CsCePdCl6 in C2 was studied in HSE06, where its max. abs. magnetic moment per Ce atom (within atomic spheres) equals 0.98 μB.
Within sX-LDA, wurtzite magnesium telluride in P6_3mc (at 1 GPa) is found to have a volume per atom of 30.9 Å^3/atom. When MgTe (P63mc) at ambient pressure is measured, the volume is 32.42 Å³/atom (diffraction).
Within r2SCAN+rVV10 with HSE06 band edges, Sr on K's site in KF·2H2O in Pmc21 (in the growth that favours it most) is found to have an E_f(q = +1, E_F = E_VBM) of -3.14 eV and an E_f(q = -1, E_F = E_VBM) of 8.58 eV.
Within r2SCAN-L, monoclinic zirconium triselenide (ZrSe3) in P2_1/m is found to have a volume per atom of 25.0 Å^3/atom. Measurements on ZrSe3 (P21/m) find a volume of 23.74 Å³/atom (diffraction).
Li2MgSnTe4 in I-4 was studied in HSE12 (remark: doubtful), where its electron effective mass m* equals 0.46 m_e.
Within r2SCAN, B2 TiRu in Pm-3m (+1.5% uniaxial strain along [111], other dimensions held) is found to have a D(E) averaged from about 0.2 eV below to about 0.2 eV above E_F of 0.222 states/eV per atom, an average band velocity magnitude at E_F of 7.311 10⁵ m/s, an energy difference ΔE with respect to the unstrained lattice of 2.927 meV atom⁻¹ and a uniaxial stress (tension positive) of 5.000 GPa.
Within r2SCAN, the neutral point defect Sn_{Ge} (4-fold site) in tetragonal ordered LaZn2Sn0.5Ge1.5 in P-4m2 (30-atom cell, from the pure elements) is found to have a defect formation energy of 0.19 eV.
Within LDA, Al2C3N6 in R-3c is found to have a volume per atom of 10.3 Å^3/atom.
magnesium aluminium oxide spinel (-2.4% biaxial strain in the (111) plane, other dimensions held) was studied in SCAN0, where its calculated electronic band gap equals 8.85 eV.
Within r2SCAN+U and HSE06, MnCr2GeSe6 in R3 is found to have a maximum longitudinal piezoelectric modulus e of 0.30 C/m2, a longitudinal piezoelectric d constant maximised over direction of 3.7 pC/N, a largest shear piezoelectric strain coefficient of 7.5 pC/N, a magnitude of the piezoelectric charge constant under hydrostatic pressure of 0.7 pC/N, a largest longitudinal piezoelectric voltage constant of 20.3 mV m/N and a maximum thickness-mode electromechanical coupling coefficient k_t² of 0.4 %.
monoclinic Tl4PoO in P2_1/m was studied in r2SCAN+rVV10, where its density of electronic states at ε_F equals 0.019 per eV per atom.
Within r2SCAN, monoclinic BiTcO4F in C2/m is found to have an energy above the hull (EAH) of 66 meV atom⁻¹, a cohesive energy (E_coh) of 4.59 eV atom⁻¹, a ρ of 5.43 g cm⁻³ and a spin-orbit-corrected formation energy per atom of -1.547 eV atom⁻¹.
Within r2SCAN, rhombohedral La2MgRuO6 in R-3 is found to have an opposite-spin valence band edge below the VBM of 0.47 eV and a spin splitting between the conduction band edges of 2.02 eV.
Within r2SCAN, hexagonal LaAuIn in P-62m is found to have a calculated electronic band gap of 0.00 eV.
Na2InSbI5Br in P1 was studied in r2SCAN, where its harmonic mean of the directional hole effective masses equals 0.315 m_e, its frequency of the highest optical mode at Γ in the computed cell equals 155.5 1/cm and its Na2InSbI6–Na2InSbBr6 mixing energy (R3 endmembers as reference) equals 5.031 meV atom⁻¹.
Within r2SCAN+U+rVV10, Tl3Mn2Cl7 in I4/mmm is found to have an energy above the hull (EAH) of 16 meV atom⁻¹, a ρ of 5.08 g cm⁻³ and a spin-orbit-corrected formation energy per atom of -1.362 eV atom⁻¹.
monoclinic Ca3Ce2PuP6 in C2/m was studied in r2SCAN, where its magnetic moment per atom equals 0.00 μ_B/atom.
Within r2SCAN, pyrochlore gadolinium stannate(331) (remark: may be polar) is found to have a surface energy per unit area of 1.55 J/m^2.
rhombohedral Ba7Ti2Ta4O21 in R-3m was studied in HSE06, where its electronic contribution to the dielectric constant equals 4.32, its real part of the refractive index equals 2.08, its birefringence Δn equals 0.117, its reflectance R (hν < E_g) equals 0.123 and its clamped-ion polarisability equals 59.8 Å³ per formula unit.
Within r2SCAN, hexagonal TlLu4N3 in P6_3/mmc is found to have a B_0 of 133 GPa.
defect chalcopyrite ZnGa2S4 in I-4 was studied in r2SCAN, where its in-plane (ab) hole effective mass equals 1.0 m_e and its hole mass parallel to the c-axis equals 1.0 m_e.
Within r2SCAN, triclinic EuRhF6 in P-1 is found to have a magnetization of 0.59 T.
hexagonal HfZrMoN3 in P6_3mc was studied in HSE06, where its D(E) averaged from about 0.4 eV below to about 0.4 eV above E_F equals 0.388 states/eV per atom.
Within r2SCAN, Fe3CoPd12 in P4/mmm is found to have a cohesive energy (E_coh) of 4.36 eV atom⁻¹ and a ρ of 10.87 g cm⁻³.